Within AM05, TiNbRu2 (C2/m) is found to have a density of states within about 0.4 eV of the Fermi level of 1.164 states/eV per atom.

Within r2SCAN, SrPd2In2 (I4/mmm) is found to have an absorption of a small sphere in water (400 to 700 nm) of 37 μm²/μm³ and an absorption of a small sphere in water (700 to 1350 nm) of 3.7 μm²/μm³.

Within r2SCAN+rVV10, glassy Si0.67B0.33OxNy (N/(N+O) = 0.18) (remark: a learned potential made the glass) is found to have a harmonic heat capacity (500 K) of 1.03 J/(g K) and a harmonic heat capacity (600 K) of 1.11 J/(g K).

TaRh2Al5 (Cm) was studied in PET-OMAD-S (machine-learned potential) (remark: without LO-TO splitting), where its highest zone-center phonon equals 394 cm-1.

Ba2NbWO6 (Fm-3m) was studied in r2SCAN+U, where its magnetic moment equals 0.00 μB/atom.

Within r2SCAN, HoPdGa (Pnma) is found to have a quadrupole coupling size (Ga) of 30.5 MHz and a highest NQR line (Ga) of 15.3 MHz.

Valence-band holes in LaAs2 (P21/c) was studied in HSE06 + spin-orbit coupling, where its Seebeck coefficient at 600 K (doping 1e+18 per cm³) equals 149 μV/K, its Seebeck coefficient at 600 K (doping 1e+19 per cm³) equals 332 μV/K, its Seebeck coefficient at 600 K (doping 1e+20 per cm³) equals 164 μV/K and its Seebeck coefficient at 600 K (doping 1e+21 per cm³) equals 57 μV/K.

La2Pt2Al (C2/c) was studied in r2SCAN, where its shear modulus equals 31.6 GPa, its Young's modulus equals 85.4 GPa, its Poisson ratio equals 0.35, its density equals 10 g/cm³, its hydrostatic bulk modulus equals 96.3 GPa and its universal anisotropy index equals 0.15.

Fm-3m MgO(100) on I-4 InPS4(100) was studied in r2SCAN+rVV10, where its work of separation equals 0.196 J/m², its shortest distance across equals 2.92 Å and its interface dipole equals 0.0446 eV.

Within r2SCAN, YSc2SiC (P4/mmm) is found to have a volume of 18.9 Å³/atom.

BiZrO4 (P-1) (element: Bi) was studied in r2SCAN, with a core hole, where its mean Bi 4f7/2 binding energy with a core hole equals 157.11 eV and its range of the Bi 4f7/2 binding energies over the sites equals 0.16 eV.

Within r2SCAN, Bi2Ge3O9 (P63/m) is found to have a distance to the next valence band of 0.17 eV.

Within r2SCAN, TaWC (P-3m1) is found to have a density of states within about 0.4 eV of the Fermi level of 0.331 states/eV per atom.

Ru6AgCu (C2/m) was studied in SevenNet-0 (machine-learned potential) (remark: doubtful: it relaxed to a cell whose proportions differ from the given one's by over 8%; without LO-TO splitting), where its highest zone-center phonon equals 239 cm-1.

Cs6Fe2O5 (Cm) was studied in r2SCAN+U+rVV10, where its largest spin moment within a sphere equals 3.21 μB.

Li_i migration in ZnTe (zinc-blende, singly positive) was studied in RPA+ on r2SCAN's orbitals (remark: this method missed its lab check), where its migration barrier (in all three dimensions) equals 0.33 eV.

PdCu5Zn4 (C2/m) was studied in r2SCAN, where its interband ε2 (3 eV) equals 8.9 and its interband ε2 (5 eV) equals 6.0.

Within HSE06, Nb2WAlC2 (P63mc) (remark: doubtful: it includes the strain energy of another functional's geometry) is found to have a formation energy of -0.47 eV/atom.

Within HSEsol, TiCr5 (C2/m) (-2.4% biaxial strain in the (010) plane) is found to have a lowest optical phonon at the zone centre (negative if imaginary) of 224.9 cm⁻¹.

Pd2PtSb4 (C2/m) was studied in r2SCAN, where its electrons per atom (filled shells, Sb 5p) equals 3.2 and its band centre from the Fermi level (filled shells, Sb 5p) equals -3.55 eV.

The (110) face of La4Pd2Sn5 (C2/m) (12.9 Å film) was studied in r2SCAN, where its work function equals 3.88 eV.

Within r2SCAN, K2Ca3Si3O10 (C2/c) is found to have a mean phonon frequency (K) of 156 cm-1, a mean phonon frequency (Ca) of 212 cm-1, a mean phonon frequency (Si) of 591 cm-1 and a mean phonon frequency (O) of 461 cm-1.

A substitutional aluminum impurity at the zirconium site in Ba2PtZrO6 (Fm-3m) (in the growth that favours it most) was studied in r2SCAN with HSE06 band edges (remark: further charges may be stable), where its formation energy with Fermi level in mid gap equals 1.00 eV.

Within HSE06, Na3Ga3Te2O12 (Ia-3d) is found to have a computed band gap of 4.00 eV.

NiPd3Si4 (P21/m) (at 300 K) was studied in r2SCAN, where its frequency below which heat is carried (50%) equals 59 cm-1 and its frequency below which heat is carried (90%) equals 134 cm-1.

Within r2SCAN+rVV10, SrLa2Te3 (P-3m1) is found to have a width of hyperbolic range of 0.47 eV and a mean interband ε2 from 800 to 2500 nm of 10.

A neutral Se vacancy (next to 3 Hf) in a sheet of Hf2ZrSe6 (27-atom cell) was studied in HSE06, where its computed widest gap near the Fermi level equals 1.433 eV.

Within r2SCAN, CuSnF6 (C2/c) (at 300 K) is found to have a frequency below which heat is carried in 100 nm grains (50%) of 62 cm-1 and a frequency below which heat is carried in 100 nm grains (90%) of 204 cm-1.

Within r2SCAN, Pt2ZnAl3 (Pmc21) is found to have a shear modulus of 61.1 GPa, a Young's modulus of 160 GPa, a Poisson ratio of 0.31, a density of 9.92 g/cm³, a hydrostatic bulk modulus of 127 GPa and a universal anisotropy index of 1.8.

LuTl3 (Pm-3m) was studied in r2SCAN, where its volume equals 25.8 Å³/atom. In experiments on LuTl3 (Pm-3m), the volume is 25.18 Å³/atom (diffraction).

Within vdW-DF3-opt2, SrGeO3 (Pm-3m) is found to have an elastic constant C33 of 307 GPa, an elastic constant C44 of 149 GPa and an elastic constant C66 of 149 GPa.

HfPSe (P4/nmm) was studied in r2SCAN+rVV10, where its field gradient Vzz (Se) equals -2.19 ×10²¹ V/m² and its field gradient's asymmetry (Se) equals 0.00.